Computed values

In the lab, Cs2ThCl6 (P-3m1) shows a volume of 33.68 Å³/atom (diffraction). When trigonal Cs₂ThCl₆ (P3̄m1, trigonal) is calculated with r²SCAN+rVV10, the volume is 32.7 Å³/atom. We ran r²SCAN-L on trigonal BaInFeF₆ (P3m1, trigonal) and found that its volume is 14.8 Å³/atom. When rhombohedral LaPd₂Sb (R3̄m, rhombohedral) is calculated with r2SCAN, the volume is 22.4 Å³/atom. We ran r2SCAN on orthorhombic Ba(OH)Br (barium hydroxide bromide) (Pnma, orthorhombic) and found that its volume is 22.0 Å³/atom.